When K6NaGeVO8 (space group P21) is calculated with HSE06, the formation energy per atom is -1.91 eV/atom. We ran r²SCAN on Mn (space group Im-3m) and found that its distance between nearest manganese atoms is 2.69 angstrom. We ran revTPSS, Reuss's bound, as under hydrostatic pressure on rhombohedral dibismuth triselenide and found that its incompressibility is 14 GPa. When Bi2Se3 (R-3m) is measured, the bulk modulus is 32.9 GPa (powder, equation-of-state fit). When Hf2MoNi (space group P4/mmm) is calculated with r²SCAN, the density of states at the Fermi level with spin-orbit coupling is 0.80 per eV per atom.